At the r²SCAN level, SrCa2Ag6 in P6/mmm shows a width of the hyperbolic frequency range of 0.11 eV and a mean ε2 over 800–2500 nm (interband only, no Drude term) of 15.

At the r²SCAN level, Mg2AsO4F in Cc, no. 9 shows an E_hull of 0.0 meV per atom, an E_coh of 4.87 eV per atom and a ρ of 3.68 g/cc.

At the r²SCAN level, Ag3Bi in Pmmn shows a V/N of 20.6 Å3/atom.

At the r²SCAN level, AlGa2InN2Sb2 in Pm, no. 6 shows a formation enthalpy of -0.12 eV per atom.

At the r2SCAN+rVV10 level, C2H8Co2O8P2 in P21/c shows an E_hull of 43 meV per atom, an E_coh of 4.57 eV per atom and a ρ of 2.82 g/cc.

At the r²SCAN level, CuPt2B in Cmcm, no. 63 shows an ε2^inter(0.5 eV) of 53, an ε2^inter(0.75 eV) of 40, an ε2^inter(1 eV) of 35, an ε2^inter(1.25 eV) of 26, an ε2^inter(1.5 eV) of 18 and an ε2^inter(2 eV) of 27.

According to r2SCAN+U+rVV10, Mn2K3Br8 in R-3m, no. 166 has a μ_0M_s of 0.24 T and a spin polarisation P(EF) of 100 %.

According to PET-OMat-S (machine-learned potential), Ga5CoU in P4/mmm, no. 123 has a V/N of 17.4 Å3/atom. As measured, it has a volume of 17.21 Å³/atom (diffraction).

According to r²SCAN, PtIrCa6Sr2 in Fm-3m, no. 225 has a theoretical band gap Eg of 0.00 eV.

At the MACE-MPA-0+D3(BJ) (machine-learned potential) level, NbBiO4 in Cmc2_1, no. 36 shows a formation enthalpy of -2.26 eV per atom.

According to r2SCAN+rVV10, a TiAl3 (112) (I4/mmm)/YAlO3 (100) (Pnma) stack, fit 2 has a shortest nearest-neighbor distance across the interface of 1.85 Å and an interfacial dipole energy of 0.886 eV.

According to r²SCAN, Pd3IrLa2Sb4 in P-4m2, no. 115 has a number of electrons in occupied 4d states per Pd atom of 9.3, a centre of gravity of the occupied Pd 4d states with respect to the Fermi energy of -3.67 eV, a number of electrons in occupied 5s states per Sb atom of 1.6, a centre of gravity of the occupied Sb 5s states with respect to the Fermi energy of -10.02 eV, a number of electrons in occupied 5p states per Sb atom of 3.4 and a centre of gravity of the occupied Sb 5p states with respect to the Fermi energy of -3.82 eV.

According to LDA, ZrHfCd2N4 in Imma, no. 74 (Imma configuration, 62% heteroatomic pairs) (remark: doubtful: it includes the strain energy of another functional's geometry) has a formation enthalpy of -1.16 eV per atom.

According to r²SCAN, Ca2Au6Zn3 in R-3c has an average QTAIM atomic volume of Ca of 14.0 Å^3, an average QTAIM atomic volume of Au of 24.6 Å^3 and an average QTAIM atomic volume of Zn of 13.2 Å^3.

At the r2SCAN+U level, MoInOF2 in P4/mmm, no. 123 (remark: has imaginary modes) shows a most imaginary phonon frequency of -115 cm-1, a maximum phonon wavenumber of 734 cm-1 and a frequency of the highest longitudinal optical (LO) mode at the Γ point of 653 cm-1.

At the PBEsol+DMFT at 600 K with a fixed double counting level, Chevrel phase Mo6InSe8 shows a spectral weight on magnetic ions normalised to the total at the poorer edge of the DMFT energy gap, assigned 0 if there is no gap or a broad band sets it of 0.00 %.